1T-TiCl2: theory against experiment

Formation energy
- calculated, r2SCAN+D4: -1.855 eV/atom
- calculated, revPBE: -1.386 eV/atom
- calculated, SCAN: -1.825 eV/atom
- calculated, LDA: -1.746 eV/atom
- calculated, r²SCAN: -1.803 eV/atom
- calculated, PBEsol: -1.558 eV/atom
- calculated, vdW-DF-cx: -1.631 eV/atom
- calculated, PBE: -1.476 eV/atom
- calculated, PET-OMATPES (a learned potential that was trained on r2SCAN), at its own relaxed structure and not DFT's: -1.741 eV/atom
- calculated, HSEsol: -1.832 eV/atom
- calculated, HSE06: -1.835 eV/atom
- calculated, PBE+D3: -1.543 eV/atom
- calculated, RPBE: -1.391 eV/atom
- calculated, vdW-DF3-opt2: -1.66 eV/atom
- experiment: -515.47 kJ/mol, or -1.7808 eV/atom (formation enthalpy, single crystal, 298.15 K, reaction calorimetry)
- experiment: -513.8 kJ/mol, or -1.775 eV/atom (formation enthalpy, 298 K)
- experiment: -515.5 kJ/mol, or -1.781 eV/atom (formation enthalpy, assessment of solution and chlorination calorimetry)
- experiment: -504 kJ/mol, or -1.74 eV/atom (formation enthalpy, 298 K)

Density
- calculated, r2SCAN+U+rVV10: 2.86 g/cm³
- calculated, r²SCAN: 2.84 g/cm³
- calculated, HSE06+D3: 3.05 g/cm³
- calculated, r2SCAN+rVV10: 3.03 g/cm³
- experiment: 3.13 g/cm³ (298 K)

Lattice constant a
- calculated, rev-vdW-DF2: 3.258 Å
- calculated, optB88-vdW: 3.42 Å
- calculated, HSE06: 3.7 Å
- calculated, r2SCANh: 3.675 Å
- calculated, PBE: 3.443 Å
- calculated, HSEsol: 3.608 Å
- calculated, r2SCAN+D3: 3.573 Å
- calculated, SCAN: 3.619 Å
- calculated, PBEsol: 3.213 Å
- calculated, PBE0: 3.701 Å
- calculated, LDA: 3.179 Å
- calculated, vdW-DF3-opt2: 3.248 Å
- calculated, r²SCAN: 3.612 Å
- calculated, revPBE+D3: 3.332 Å
- experiment: 3.561 Å